When NdPPd [P6₃/mmc, #194] is calculated with r2SCAN, the mean atomic volume is 20.2 Å^3/atom. As measured, it has a volume of 19.54 Å³/atom (293 K, diffraction).
We ran r2SCAN with spin–orbit coupling on holes in γ-Zn3(PO4)2 [P21/c] and found that its peak relaxation-time-normalized power factor at 300 K is 8.0 ×10¹⁰ W/(m K² s), its peak relaxation-time-normalized power factor at 600 K is 12 ×10¹⁰ W/(m K² s) and its peak relaxation-time-normalized power factor at 900 K is 13 ×10¹⁰ W/(m K² s).
We ran HSE06 on C₇H₇CuNO₆ [C2/c, #15] and found that its calculated band gap is 4.21 eV.
When chromium(II) orthosilicate [Fddd, #70] is calculated with r2SCAN+U and HSE06, the ε∞ is 3.76, the ε0 − ε∞ is 7.15, the index of refraction (n) is 1.94, the birefringence is 0.112, the reflectance in the transparent region below the gap is 0.102 and the clamped-ion polarisability is 8.81 Å³ per formula unit.
We ran DD-RSH-CAM on Ni₃O₇Zn [R3̄, #148] (+2% biaxial strain parallel to (0001), zero out-of-plane strain) and found that its calculated minimum direct energy gap is 2.853 eV.
We ran r2SCAN+U+rVV10 shifted to the HSE06 gap on (NH4)2CrF6 [P-3m1] and found that its ordinary-ray index of refraction at a wavelength of 589 nm is 1.59 and its index of refraction for c-polarized light (589 nm) is 1.58.
When As₄Ba₃GeMg [C2, #5] is calculated with HSEsol, the calculated lowest direct bandgap is 1.16 eV, the density is 4.95 g/cc and the E_hull (compound itself excluded from the hull) is 50 meV/atom.
When Ba₄O₅Sr [I4/m, #87] is calculated with r2SCAN, the splitting of the top two valence bands is 0.06 eV.
We ran r2SCAN+rVV10 with HSE06 band edges on a zinc germanium nitride (010)/germanium selenide (001) heterostructure and found that its valence band offset (ZnGeN₂ relative to GeSe) is -1.56 eV and its conduction band offset (ZnGeN₂ relative to GeSe) is 0.37 eV.
When Sr6ZnBi2 [P-62m] is calculated with r2SCAN+rVV10, the mean atomic volume is 38.1 Å^3/atom.
We ran HSE06+BSE on C₄H₂₀B₄Cl₂N₂O₆ [P1̄, #2] and found that its lowest direct exciton binding energy is 2.471 eV, its first bright exciton energy EX is 3.586 eV and its n(589 nm) with excitonic effects is 1.669.
When C₄Mg₃O₁₂Sr [R32, #155] (600 K) is calculated with r2SCAN, the force from third-order IFCs as % of that from second-order IFCs at classical thermal displacements is 18.
We ran r2SCAN and r2SCAN+rVV10 on O₇STe₂ [Pmn2₁, #31] and found that its index of refraction for a-polarized light is 2.061, its n (E ∥ b) is 1.987 and its nc is 2.027.
We ran r2SCAN+rVV10 on Cs4CaSn3Se9 [R3] and found that its distance to the convex hull is 0.0 meV/atom, its energy of cohesion is 3.51 eV atom⁻¹, its density is 4.73 g/cc and its formation energy per atom including spin-orbit coupling is -1.151 eV atom⁻¹.
When N on Te's site in CsHoZnTe3 [Cmcm] (site 8f at 0 0.38 0.56) is calculated with HSE06 (remark: 4f levels left out), the ε(1+/1-) − Ev is 0.27 eV and the Ec − ε(1+/1-) is 1.80 eV.
We ran LDA on Ni5Al3 [Cmmm] and found that its DOS within ~0.4 eV of EF is 0.435 states/eV per atom.
When a dilute Sb solute in Ti6Ni16Si7 [Fm-3m] is calculated with r2SCAN (remark: it replaces Ti), the ΔH_soln (at solute saturation) is 0.63 eV and the volume change is 7.1 Å³ per solute atom.
When Cl₆K₂RhTl [R3̄, #148] is calculated with HSE06, the calculated lowest direct bandgap is 2.94 eV, the calculated E_gap with SO coupling is 2.85 eV and the calculated minimum direct band gap with spin-orbit coupling is 2.87 eV.
We ran r2SCAN with HSE06 band edges on a hydrogen interstitial (Hᵢ) in MgMoO₄·H₂O [P1̄, #2] and found that its ZPL energy for hole capture by the 0 charge state is 4.24 eV, its lattice relaxation energy for hole capture by the 0 charge state is 1.35 eV, its mean phonon energy ħω for hole capture at q = 0 is 93 meV, its lower bound on the Huang–Rhys factor S for hole capture in charge state 0 is 14.6, its classical nonradiative hole-trapping barrier (defect charge 0 before capture) is 1.53 eV and its PL peak position for radiative hole capture by the 0 charge state is 2.88 eV.
We ran RPBE on the (201) surface of Lu2MgPd2 [P4/mbm] and found that its CH₃ adsorption energy (RPBE) is 0.50 eV.
We ran r2SCAN+rVV10 on FrNdSe₂ [R3̄m, #166] and found that its splitting of the top two valence bands is 0.00 eV.
When GeO₇SiSnZr [P1, #1] is calculated with TASK (remark: doubtful), the CBM effective mass is 1.68 m0.
When nitrogen substituting for selenium (NSe) in BaCu₂F₂Se₂Sr [P4mm, #99] (1a site at x = 0, y = 0, z = 0.5, growth conditions giving the lowest defect formation energy) is calculated with r2SCAN with HSE06 band edges, the formation energy in the +1 charge state with the Fermi level at the valence band maximum is 3.62 eV, the formation energy in the 0 charge state with the Fermi level at the valence band maximum is 3.96 eV and the formation energy in the -1 charge state with the Fermi level at the valence band maximum is 5.03 eV.
When Ni₂PtSc₄ [R3̄m, #166] is calculated with r2SCAN, the N_3d(EF) of Sc in states/(eV·Sc atom) is 0.59, the N_3d(EF) of Ni in states/(eV·Ni atom) is 0.42 and the N_5d(EF) of Pt in states/(eV·Pt atom) is 0.18.